Simulation summary

SrCaPu2Te4 (P2/m) by HSE06 → calculated E_gap 0.0 eV
monoclinic PaLi5O5 (C2/m) by HSE06 → calculated E_gap 5.0 eV
Y6GeSi2Te3 (C2/m) by HSE06 → calculated E_gap 0.0 eV
rhombohedral BiCsS2 (R3m), at the lattice parameters of TlBiS2 by evGW0@r2SCAN → calculated E_gap 1.9 eV [observed: unstrained BiCsS2 (γ): band gap 1.1 eV]
tetragonal ordered Ga0.25Al0.75N (I-42m) by HSE06@PBE → calculated E_gap 4.7 eV [observed: Ga0.25Al0.75N (alloy, wurtzite, P63mc): band gap 5.25 eV (film, 300 K, deep-UV photoluminescence)]
V2CrNi (P4/mmm) by r2SCAN → calculated E_gap 0.0 eV
rhombohedral NiGeO3 (R-3) by HSE06 → calculated E_gap 4.8 eV
rhombohedral scandium(III) telluride (Sc2Te3) (R-3c), (0001) slab, film thickness 9.9 Å by GW (G0W0@r2SCAN) → calculated E_gap 2.1 eV
Cs2KTlO3 (C2/m) by HSE06 → calculated E_gap 3.0 eV
scandium(III) selenide (Sc2Se3), nanosheet, bilayer, 180° twist, Se above subsurface Se by HSE06+D3 → calculated E_gap 2.3 eV
orthorhombic CeTeSe (Immm) by HSE06 → calculated E_gap 0.0 eV
tetragonal MgFrSb (P4/nmm) by HSE06 → calculated E_gap 1.3 eV